Simulation summary

formula & space group & case & theory & average volume per atom [Å³/atom] & observed \\
\hline
Cd2STe & P-4m2 & - & PET-OMAD-S (machine-learned potential) & 29 & - \\
GaAl$_{2}$P$_{2}$As & P3m1 & - & GFN1-xTB (tight binding) & 22 & - \\
Ru$_{3}$B$_{4}$ & P6$_{3}$/mmc & - & r2SCAN & 10 & - \\
Pd$_{2}$AgH$_{2}$ & I4/mmm & - & r2SCAN & 10 & - \\
wurtzite GaN & P63mc & - & r2SCAN+rVV10 & 11 & volume = 11.52 Å³/atom (diffraction) \\
Ta$_{4}$CoOs$_{3}$ & Im-3m & - & r2SCAN & 16 & - \\
PtCu$_{2}$ & Immm & - & LDA & 12 & - \\
GeTiO4 & Cmmm & - & BLYP & 11 & - \\
KBaMnIO$_{6}$ & F-43m & - & r2SCAN+U & 13 & - \\
Cu$_{2}$SiSe$_{3}$ & Imm2 & - & r2SCAN & 21 & - \\
Ru5Rh & Pmm2 & +4.5% uniaxial strain along [100] & PBE & 14 & - \\
TiCuAl & I4mm & - & MACE-MPA-0 (machine-learned potential) & 14 & - \\
Ca$_{2}$BeAs$_{2}$ & Ibam & - & r2SCAN & 22 & - \\
HfTaTe$_{6}$ & Pm & - & r2SCAN+rVV10 & 28 & - \\
BaPdPtO$_{4}$ & Pnma & - & r2SCAN & 16 & - \\
NiSbTe & P3m1 & - & r2SCAN+rVV10 & 22 & - \\
MoCl$_{3}$ & P-62m & - & vdW-DF3-opt2 & 24 & MoCl3 (C2/c): volume = 22.32 Å³/atom (diffraction) \\
InB2N3 & P3m1 & - & PET-OMAD-S (machine-learned potential) & 9 & - \\
YGa2 & P6/mmm & - & PBEsol & 20 & volume = 21.10 Å³/atom (diffraction) \\
LiAlGeN2 & P-3m1 & - & r2SCAN+rVV10 & 12 & - \\
Li3Au & Fm-3m & - & RPBE & 16 & volume = 15.64 Å³/atom (diffraction) \\
ZnSiN2 & P3m1 & at 3 GPa & PET-OMAD-S+D3(BJ) (machine-learned potential) & 10 & - \\
ordered AlAs$_{0.5}$Sb$_{0.5}$ & P-4m2 & +0.75% biaxial strain in the (001) plane & PET-OMat-S (machine-learned potential) & 27 & - \\
PbCdSe$_{2}$ & R-3m & - & LDA & 24 & - \\